Task: estimate the DFT-PBEsol result for wurtzite AgI.
Answer: elastic tensor component C33 47.98 GPa, elastic tensor component C44 5.48 GPa, Poisson's ratio νH in the Hill approximation 0.413, aggregate compressional wave velocity VP 2.706 km s⁻¹, polycrystalline transverse sound velocity 1.044 km s⁻¹ and elastic-constant Debye temperature TD 109.3 K
Measurements on it find a C33 of 35.4 GPa (β, single crystal, 298 K, constant electric field), a C44 of 3.73 GPa (295 K), a Poisson's ratio of 0.4 (β) and a Debye temperature of 116 K (β, single crystal). Measurements on AgI (B3, F-43m) find a longitudinal speed of sound of 2.28 km/s (polycrystal) and a transverse speed of sound of 0.86 km/s (polycrystal).

Q: What does DFT-PBE give for B6Cr2Tb in Immm?
A: The compression modulus is 236 GPa.

Task: estimate the r2SCAN+rVV10 result for CsCu3Te2 in P-3m1.
Answer: total magnetic moment per atom 0.00 μB per atom

Q: What does DFT-PBE give for ScSnTi in P63/mmc?
A: The theoretical energy band gap is 0.00 eV.